{"compound": "MnGa4", "space_group": "Im-3m", "method": "r2SCAN+DMFT at 600 K with a fixed double counting", "share of the density of states projected onto magnetic ions at the poorer gap edge in dynamical mean-field theory (0 if there is no gap or a wide band sets it) [%]": 0.00, "electronic heat capacity coefficient by DMFT [mJ/(mol K²)]": 17.0, "experiment": "Sommerfeld coefficient 9.15 mJ/(mol K²) (at low temperatures, by relaxation calorimetry, on several crystals glued together)"}
{"compound": "orthorhombic La5Co5Ga", "space_group": "Cmcm, No. 63", "method": "r2SCAN", "energy above the convex hull [meV per atom]": 82, "cohesive energy Ec [eV/atom]": 4.29, "density of states at the Fermi level [per eV per atom]": 0.71, "band-structure Sommerfeld coefficient γ_band [mJ/(mol K²)]": 18.5, "D_calc [g cm⁻³]": 7.30}
{"compound": "Sc4HfAl3", "space_group": "P4/mmm", "method": "r2SCAN", "energy above the convex hull [meV per atom]": 58, "cohesive energy Ec [eV/atom]": 4.50, "density of states at the Fermi level [per eV per atom]": 0.58, "band-structure Sommerfeld coefficient γ_band [mJ/(mol K²)]": 10.96, "D_calc [g cm⁻³]": 4.50, "energy of formation including the spin-orbit interaction [eV/atom]": -0.348}
{"compound": "monoclinic Fe2Ni2Pd3", "space_group": "C2/m, No. 12", "method": "r2SCAN", "energy above the convex hull [meV per atom]": 74, "cohesive energy Ec [eV/atom]": 4.49, "density of states at the Fermi level [per eV per atom]": 0.75, "band-structure Sommerfeld coefficient γ_band [mJ/(mol K²)]": 12.32, "D_calc [g cm⁻³]": 9.96}
{"compound": "tetragonal Pd4Cu3Al", "space_group": "I4/mmm, No. 139", "method": "r2SCAN", "energy above the convex hull [meV per atom]": 0.0, "cohesive energy Ec [eV/atom]": 4.38, "density of states at the Fermi level [per eV per atom]": 0.24, "band-structure Sommerfeld coefficient γ_band [mJ/(mol K²)]": 4.48, "D_calc [g cm⁻³]": 10.01}
{"compound": "monoclinic CaLa2In3Te6", "space_group": "C2/m, No. 12", "method": "r2SCAN+rVV10", "energy above the convex hull [meV per atom]": 139, "cohesive energy Ec [eV/atom]": 3.94, "density of states at the Fermi level [per eV per atom]": 0.39, "band-structure Sommerfeld coefficient γ_band [mJ/(mol K²)]": 11.2, "D_calc [g cm⁻³]": 5.73, "energy of formation including the spin-orbit interaction [eV/atom]": -1.135}
{"compound": "amorphous Zr55Hf21Ba17Sc7 oxide", "method": "r2SCAN+rVV10", "remark": "a learned potential made the glass", "phonon contribution to the entropy at room temperature [k_B per atom]": 2.54, "E_ZPE [meV per atom]": 64.1}
{"compound": "LiRe2O2F6", "space_group": "C2", "method": "r2SCAN", "energy above the convex hull [meV per atom]": 17, "cohesive energy Ec [eV/atom]": 4.84, "density of states at the Fermi level [per eV per atom]": 0.20, "band-structure Sommerfeld coefficient γ_band [mJ/(mol K²)]": 5.2, "D_calc [g cm⁻³]": 6.52, "energy of formation including the spin-orbit interaction [eV/atom]": -2.316}
{"compound": "Ti2TaMo3", "space_group": "Cmmm", "method": "r2SCAN", "energy above the convex hull [meV per atom]": 85, "cohesive energy Ec [eV/atom]": 5.77, "density of states at the Fermi level [per eV per atom]": 1.53, "band-structure Sommerfeld coefficient γ_band [mJ/(mol K²)]": 21.66, "D_calc [g cm⁻³]": 9.74, "energy of formation including the spin-orbit interaction [eV/atom]": -0.064}
{"compound": "Ti4Mn3Fe", "space_group": "Im-3m", "system": "double counting: fixed, bands: r2scan, kelvin: 600", "method": "r2SCAN+DMFT at 600 K with a fixed double counting", "share of the density of states projected onto magnetic ions at the poorer gap edge in dynamical mean-field theory (0 if there is no gap or a wide band sets it) [%]": 0.00, "electronic heat capacity coefficient by DMFT [mJ/(mol K²)]": 20.0}
{"compound": "tetragonal Au8Si", "space_group": "I4/mmm, No. 139", "method": "r2SCAN", "energy above the convex hull [meV per atom]": 116, "cohesive energy Ec [eV/atom]": 3.46, "density of states at the Fermi level [per eV per atom]": 0.33, "band-structure Sommerfeld coefficient γ_band [mJ/(mol K²)]": 6.93, "D_calc [g cm⁻³]": 17.13, "energy of formation including the spin-orbit interaction [eV/atom]": 0.102}
{"compound": "trigonal Ba3Pt2ScO9", "space_group": "P-3m1, No. 164", "method": "r2SCAN", "energy above the convex hull [meV per atom]": 57, "cohesive energy Ec [eV/atom]": 5.34, "density of states at the Fermi level [per eV per atom]": 0.56, "band-structure Sommerfeld coefficient γ_band [mJ/(mol K²)]": 20.0, "D_calc [g cm⁻³]": 8.14, "energy of formation including the spin-orbit interaction [eV/atom]": -2.226}
{"compound": "monoclinic Ni6Pt", "space_group": "C2/m, No. 12", "method": "r2SCAN", "energy above the convex hull [meV per atom]": 31, "cohesive energy Ec [eV/atom]": 4.82, "density of states at the Fermi level [per eV per atom]": 1.23, "band-structure Sommerfeld coefficient γ_band [mJ/(mol K²)]": 20.23, "D_calc [g cm⁻³]": 11.42, "energy of formation including the spin-orbit interaction [eV/atom]": -0.020}
{"compound": "Sm-type Tm", "method": "r2SCAN", "energy above the convex hull [meV per atom]": 6, "density of states at the Fermi level [per eV per atom]": 0.69, "band-structure Sommerfeld coefficient γ_band [mJ/(mol K²)]": 1.64, "D_calc [g cm⁻³]": 9.26, "net moment of the non-4f electrons [μB per formula unit]": 0.00, "experiment": "Tm (P63/mmc): Sommerfeld coefficient 22.3 mJ/(mol K²) (apparent low-temperature linear term, magnetically ordered state, heat capacity); Tm (hexagonal, P63/mmc): density 9.318 g/cm³ (293 K)"}
{"compound": "(10-10)-oriented hexagonal Nb2RhAl3 surface", "space_group": "P63/mmc, No. 194", "system": "film thickness 9.0 Å", "method": "PBEsol+DMFT", "electronic specific-heat coefficient γ [mJ/(mol K²)]": 9.750}
{"compound": "monoclinic Zr2NbVC2N2", "space_group": "P2/m, No. 10", "system": "m/n superlattice, m = 2, n = 2", "method": "PBEsol+DMFT", "electronic specific-heat coefficient γ [mJ/(mol K²)]": 6.184}
{"compound": "rhombohedral Ba2Pd6CuP", "space_group": "R-3m, No. 166", "method": "r2SCAN", "energy above the convex hull [meV per atom]": 89, "cohesive energy Ec [eV/atom]": 4.14, "density of states at the Fermi level [per eV per atom]": 0.16, "band-structure Sommerfeld coefficient γ_band [mJ/(mol K²)]": 3.7, "D_calc [g cm⁻³]": 8.13}
{"compound": "tetragonal Ni9ZnSb2", "space_group": "I4/mmm, No. 139", "system": "ordering with I4/mmm symmetry, 56% of pairs unlike", "method": "PBEsol+DMFT", "electronic specific-heat coefficient γ [mJ/(mol K²)]": 28.33}
{"compound": "rhombohedral NiCr3(SO4)6", "space_group": "R3, No. 146", "method": "r2SCAN+U", "heat capacity at constant volume (50 K) [J/(mol K)]": 78, "heat capacity at constant volume (100 K) [J/(mol K)]": 214, "heat capacity at constant volume (200 K) [J/(mol K)]": 411, "heat capacity at constant volume (298 K) [J/(mol K)]": 537, "heat capacity at constant volume (600 K) [J/(mol K)]": 724, "heat capacity at constant volume (1000 K) [J/(mol K)]": 796}
{"compound": "tetragonal ZrNiRhGa", "space_group": "I-4m2, No. 119", "method": "r2SCAN", "energy above the convex hull [meV per atom]": 91, "cohesive energy Ec [eV/atom]": 5.34, "density of states at the Fermi level [per eV per atom]": 0.22, "band-structure Sommerfeld coefficient γ_band [mJ/(mol K²)]": 2.08, "D_calc [g cm⁻³]": 9.04}
{"compound": "orthorhombic MnNi2", "space_group": "Pnma, No. 62", "method": "r2SCAN", "energy above the convex hull [meV per atom]": 56, "cohesive energy Ec [eV/atom]": 4.35, "density of states at the Fermi level [per eV per atom]": 0.56, "band-structure Sommerfeld coefficient γ_band [mJ/(mol K²)]": 3.99, "D_calc [g cm⁻³]": 8.23}
{"compound": "monoclinic ordered Rb1.5K0.5TlCl3", "space_group": "C2/m, No. 12", "method": "r2SCAN+rVV10", "heat capacity at constant volume (50 K) [J/(mol K)]": 85.8, "heat capacity at constant volume (100 K) [J/(mol K)]": 126.6, "heat capacity at constant volume (200 K) [J/(mol K)]": 143.4, "heat capacity at constant volume (298 K) [J/(mol K)]": 146.4, "heat capacity at constant volume (600 K) [J/(mol K)]": 148.8, "heat capacity at constant volume (1000 K) [J/(mol K)]": 149.4}
{"compound": "trigonal W2MoTiTe8", "space_group": "P3m1, No. 156", "method": "PBEsol+DMFT", "electronic specific-heat coefficient γ [mJ/(mol K²)]": 4.76}
{"compound": "orthorhombic TaVGe", "space_group": "Imma, No. 74", "method": "PBEsol+DMFT", "electronic specific-heat coefficient γ [mJ/(mol K²)]": 6.423}